Computed values

NiMnNb (Imma, No. 74) | r2SCAN meta-GGA | Nb 4d partial density of states at the Fermi level per eV per Nb atom: 1.79 | Mn 3d partial density of states at the Fermi level per eV per Mn atom: 0.65 | Ni 3d partial density of states at the Fermi level per eV per Ni atom: 0.72
CuFeCr4S8 (F-43m) | r2SCAN meta-GGA | mean Fe spin magnetic moment including the spin polarization it induces: 4.33 μ_B | mean Cr spin magnetic moment including the spin polarization it induces: 2.83 μ_B
La₄KTe₅ (R3̄m, No. 166) | r²SCAN+rVV10 | bulk modulus K: 43 GPa
CdPbGeS₄ (I4̄, No. 82) | r2SCAN meta-GGA | formation energy: -0.6 eV per atom
C₂H₇N₃O₂ (P1̄, No. 2) | HSE06+D3 | volume per atom: 8 Å³ per atom [lab value: volume 7.98 Å³/atom (293 K, diffraction)]
BaCsBr₃ (R3c, No. 161) | r²SCAN+rVV10 | formation energy: -2.3 eV per atom
Al6AsSb5 (Pmm2) | GGA-PBEsol (remark: doubtful) | average electronic part of the relative permittivity: 11.89 | polarization-averaged long-wavelength refractive index: 3.449
Mn₂Y₂O₇ (Fd3̄m, No. 227) | r²SCAN+U | theoretical density: 5.45 g cm⁻³ | signed distance to the hull of all other phases (positive above): -54 meV/atom
IrTe2 (P-3m1) | rev-vdW-DF2 | magnetization M: 0.0 μB/atom
crystalline W3NbC4 on amorphous HfO2 with 2 O/nm² between them | r2SCAN meta-GGA (remark: a learned potential made the glass) | metal work function after separation from the dielectric: 5.576 eV | work of separation with slabs frozen at the interface geometry: 3.297 J m-2
ordered Sn₀.₅Ge₀.₅Sb (R3̄m, No. 166) | r²SCAN+rVV10 | electric field gradient V_zz at Sb: 0.47 ×10²¹ V/m² | antimony electric field gradient (EFG) asymmetry parameter: 0.00 | unsigned quadrupole coupling constant (QCC) of Sb: 6.15 MHz | frequency of the uppermost Sb NQR line: 1.85 MHz
Cu₃S₂ (R32, No. 155), fixed Pd₃S₂ cell | MACE-MPA-0 (machine-learned potential) | lowest Γ-point phonon frequency excluding acoustic modes (imaginary reported as negative): 77.94 cm⁻¹